Computed values

formula & space group & measured & functional & remark & result \\
\hline
Rb2LiYbCl6 & Fm-3m & - & r²SCAN+rVV10 & - & computed least direct gap 0.69 eV; computed band gap with spin-orbit coupling 0.62 eV \\
ZnTiAs$_2$O$_6$ & Cm & - & HSE & - & computed least direct gap 4.34 eV; computed band gap with spin-orbit coupling 4.15 eV \\
Ba$_2$ThIrO$_6$ & Fm$\bar{3}$m & - & HSE & - & computed least direct gap 1.51 eV \\
CuZnP$_2$O$_7$ & P2$_1$/c & - & HSE & - & computed least direct gap 4.29 eV \\
K$_3$Nd$_2$SbTe$_6$ & C2/m & - & HSE & 4f levels left out & computed least direct gap 2.47 eV; computed band gap with spin-orbit coupling 2.21 eV; computed least direct gap with spin-orbit coupling 2.29 eV \\
RbPb2NpBr8 & P2/m & - & r²SCAN+U & - & computed least direct gap 2.52 eV; computed band gap with spin-orbit coupling 1.65 eV \\
CuNb2O6 & C2/m & - & HSE & - & computed least direct gap 3.83 eV \\
C$_{19}$H$_{15}$N$_3$O$_3$ & P$\bar{1}$ & - & HSE & - & computed least direct gap 3.28 eV; computed band gap with spin-orbit coupling 3.23 eV \\
K$_2$(BF$_4$)F$_2$ & Cm & - & HSE & - & computed least direct gap 4.69 eV \\
CsRb2InI4 & P2/m & - & HSE & - & computed least direct gap 3.75 eV; computed band gap with spin-orbit coupling 3.60 eV; computed least direct gap with spin-orbit coupling 3.64 eV \\
ZrTeS & P3m1 & - & HSE & - & computed least direct gap 0.85 eV; computed band gap with spin-orbit coupling 0.00 eV \\
NdFe3(BO3)4 & R32 & - & HSE & 4f levels left out & computed least direct gap 3.74 eV \\
SrCu$_2$Se$_2$ & Fddd & - & HSE & - & computed least direct gap 1.48 eV; computed band gap with spin-orbit coupling 1.47 eV \\
Sr3Cu2Sc2O5S2 & I4/mmm & band gap = 3.11 eV (powder, diffuse reflectance) & revPBE & - & computed least direct gap 1.59 eV \\
FrNaFe$_2$Cl$_8$ & C2/m & - & HSE & - & computed least direct gap 3.67 eV; computed band gap with spin-orbit coupling 3.61 eV \\
BNSO$_5$F$_2$ & P1 & - & HSE & - & computed least direct gap 3.37 eV \\
Cs$_4$Ta$_2$S$_{11}$ & Pca2$_1$ & - & HSE & - & computed least direct gap 2.65 eV; computed band gap with spin-orbit coupling 2.63 eV; computed least direct gap with spin-orbit coupling 2.63 eV \\
Ba$_4$CaCu$_2$O$_6$(CO$_3$) & Amm2 & - & HSE & - & computed least direct gap 2.38 eV; computed band gap with spin-orbit coupling 2.09 eV \\
Gd$_2$P$_3$N$_7$ & P$\bar{4}$2$_1$m & - & HSE & - & computed least direct gap 4.96 eV \\
titanium(III) oxyfluoride & P4$_1$2$_1$2 & - & HSE & - & computed least direct gap 2.67 eV \\
Na2PO2N & Cmc21 & - & HSE & - & computed least direct gap 5.39 eV; computed band gap with spin-orbit coupling 5.30 eV \\
Si(SeO$_3$)$_2$ & P2$_1$/c & - & HSE & - & computed least direct gap 6.27 eV; computed band gap with spin-orbit coupling 6.22 eV \\
K6InF12 & R-3 & - & r²SCAN & - & computed least direct gap 1.71 eV \\
NH$_4$VBr$_3$ & P6$_3$ & - & HSE & - & computed least direct gap 4.14 eV \\
MgBeS$_2$ & P$\bar{4}$m2 & - & r²SCAN & - & computed least direct gap 3.73 eV \\
Ho(OH)S & P2$_1$/m & - & HSE & 4f levels left out & computed least direct gap 4.24 eV \\
ZnMnCl$_6$ & P$\bar{3}$1m & - & HSE & - & computed least direct gap 2.19 eV \\
Sr2CoSbO6 & I4/mmm & - & HSE & - & computed least direct gap 2.92 eV; computed band gap with spin-orbit coupling 2.77 eV \\
BaSrCdAsP & Cmc2$_1$ & - & HSE & - & computed least direct gap 1.37 eV; computed band gap with spin-orbit coupling 1.35 eV \\
Li$_3$WF$_7$ & R3m & - & r²SCAN+U & - & computed least direct gap 3.56 eV; computed band gap with spin-orbit coupling 3.44 eV \\
Ag$_2$CdSiTe$_4$ & I$\bar{4}$ & - & HSE & - & computed least direct gap 1.44 eV \\
MnAs$_2$O$_4$ & P4$_2$/mbc & - & HSE & - & computed least direct gap 3.32 eV \\